{"formula": "orthorhombic Ac2SbO2", "sg": "Cmce", "xc": "r²SCAN", "mean atomic volume [Å^3/atom]": 26.0}
{"formula": "tetragonal Cs2SbBr2Cl4", "sg": "P4/mmm", "xc": "r2SCAN+rVV10", "mean atomic volume [Å^3/atom]": 32.0}
{"formula": "orthorhombic InO(OH)", "sg": "Pmn21", "xc": "r²SCAN", "max. k_t² [%]": 5.5, "piezoelectric charge coefficient d33 along the direction of its maximum [pC/N]": 5.0, "e33,max [C/m²]": 1.09, "highest longitudinal piezoelectric g constant [mV m/N]": 51.0, "hydrostatic charge constant (dh) [pC/N]": 4.7, "largest shear piezoelectric strain constant [pC/N]": 5.7}
{"formula": "cubic ScPt2Sn", "sg": "Fm-3m", "case": "compare: mixture", "xc": "BEEF-vdW against the same mixture", "formation energy from competing phases (BEEF-vdW) [meV atom⁻¹]": 24}
{"formula": "tetragonal AgCuIn4", "sg": "I422", "case": "(100) surface plane, 13.5 Å thick layer", "xc": "PET-MAD-S 1.6 (machine-learned potential)", "surface energy per unit area [J/m^2]": 0.60}
{"formula": "zinc blende GaAs", "sg": "F-43m", "case": "-3% equibiaxial strain in (111)", "measured": "unstrained GaAs (F-43m): band gap = 1.4 eV (300 K)", "xc": "HSE06@PBE", "calculated VBM–CBM gap [eV]": 1.28}
{"formula": "trigonal ZrMo2O8", "sg": "P-3m1", "measured": "ZrMo2O8 (C2/c): volume = 13.00 Å³/atom (diffraction)", "xc": "r2SCAN+rVV10", "mean atomic volume [Å^3/atom]": 15.3}
{"formula": "orthorhombic IrSbS", "sg": "Pca21", "measured": "IrSbS (pyrite type, P213): density = 10.45 g/cm³ (298 K, ordered, X-ray density)", "xc": "vdW-DF3-opt2", "calculated density [g cm⁻³]": 10.24, "formation energy with respect to competing phases [meV atom⁻¹]": -96}
{"formula": "hexagonal Tl2S", "sg": "P63/mmc", "measured": "Tl2S (carlinite, R-3): density = 8.39 g/cm³ (single crystal)", "xc": "HSE06+D3", "calculated density [g cm⁻³]": 8.34, "formation energy with respect to competing phases [meV atom⁻¹]": 30}
{"formula": "tetragonal Li4RhH4", "sg": "I4/m", "xc": "r²SCAN", "net spin moment [μB per atom]": 0.00}
{"formula": "Hg in 400 nm of Ga16In20N36, doped to 4e17 cm⁻³", "xc": "VASP (PBE+U)", "log10 of the trap-assisted (SRH) recombination lifetime [s]": -9.16}
{"formula": "rhombohedral Sr3Mn2O8", "sg": "R-3m", "xc": "r²SCAN", "energy gain of the most stable spin configuration, collinear or otherwise, over ferromagnetic alignment [meV per magnetic atom]": 6}
{"formula": "orthorhombic Ba2PdO3", "sg": "Immm", "xc": "r²SCAN", "calculated density [g cm⁻³]": 6.78, "cohesive energy Ec [eV per atom]": 4.98}
{"formula": "orthorhombic SiN", "sg": "Cmc21", "xc": "HSE06", "calculated VBM–CBM gap [eV]": 2.54}
{"formula": "orthorhombic Zn2TiO4", "sg": "Imma", "measured": "Zn2TiO4 (spinel, Fd-3m): density = 5.295 g/cm³ (X-ray density)", "xc": "PBE", "calculated density [g cm⁻³]": 5.15, "formation energy with respect to competing phases [meV atom⁻¹]": 49, "cohesive energy Ec [eV per atom]": 4.93}
{"formula": "hexagonal Ca3SiO", "sg": "P63/mmc", "measured": "Ca3SiO (Pnma): volume = 20.98 Å³/atom (diffraction)", "xc": "HSE06", "mean atomic volume [Å^3/atom]": 21.2}